Ce2NdY3N6 (C2/m) by r2SCAN -> cell volume per atom 16 Å³/atom
Hg3ZrS2Cl6 (P2_1/c) by r2SCAN+rVV10 -> cell volume per atom 26 Å³/atom [measured: volume 26.16 Å³/atom (diffraction)]
ordered Ga0.2Al0.8N (P3m1) by r2SCAN -> cell volume per atom 11 Å³/atom
PtSeTe (P-3m1) by rev-vdW-DF2 -> cell volume per atom 23 Å³/atom
Y2RuIrGe2 (Pmc2_1) by r2SCAN -> cell volume per atom 19 Å³/atom
Ti2Sb (I4/mmm) by r2SCAN -> cell volume per atom 18 Å³/atom
Zn2MnBr8 (C2/m) by r2SCAN+U+rVV10 -> cell volume per atom 28 Å³/atom
C9H8BrNO (P-1), at 4 GPa by r2SCAN+D3(BJ) -> cell volume per atom 9 Å³/atom [measured: C9H8BrNO (P-1) at ambient pressure: volume 10.67 Å³/atom (298 K, diffraction)]
PbSe (Pm-3m) by r2SCAN+rVV10 -> cell volume per atom 26 Å³/atom [measured: PbSe (Fm-3m): volume 28.67 Å³/atom (298 K, diffraction)]
Ca2TaO4 (I4/mmm) by LDA -> cell volume per atom 13 Å³/atom
CaMn2O4 (Fddd) by r2SCAN+U -> cell volume per atom 12 Å³/atom [measured: CaMn2O4 (Pbcm): volume 10.84 Å³/atom (280 K, diffraction)]
ZrVO4 (C2/m) by r2SCAN+U -> cell volume per atom 13 Å³/atom
SnAu (Pm-3m) by PBEsol -> cell volume per atom 21 Å³/atom [measured: SnAu (P63/mmc): volume 22.35 Å³/atom (diffraction)]
Y3MgAl (Cmcm) by r2SCAN -> cell volume per atom 27 Å³/atom
CoBrF (C2/m) by r2SCAN+U+rVV10 -> cell volume per atom 18 Å³/atom
TlAu2Sb (Pm) by rMS-RPBEl -> cell volume per atom 23 Å³/atom
SrFeF5 (P21/c) by r2SCAN+U -> cell volume per atom 13 Å³/atom [measured: volume 13.46 Å³/atom (diffraction)]
CaFeSi2O6 (C2/c) by r2SCAN+U -> cell volume per atom 11 Å³/atom [measured: volume 11.27 Å³/atom (298 K, diffraction)]
Sr3Zn2In3 (Cmcm) by r2SCAN -> cell volume per atom 29 Å³/atom
Sr3Tc2O7 (I4/mmm) by HSE06 -> cell volume per atom 13 Å³/atom
Co2Al3 (P-3m1) by r2SCAN -> cell volume per atom 13 Å³/atom
Ba2Sc8Mg7Zr16C19 (P3m1) by r2SCAN -> cell volume per atom 18 Å³/atom
In5Sb3Te3 (Pmm2) by r2SCAN -> cell volume per atom 37 Å³/atom
RbCuCl3 (C2/c) by r2SCAN+U+rVV10 -> cell volume per atom 25 Å³/atom [measured: RbCuCl3 (Pbcn): volume 25.63 Å³/atom (diffraction)]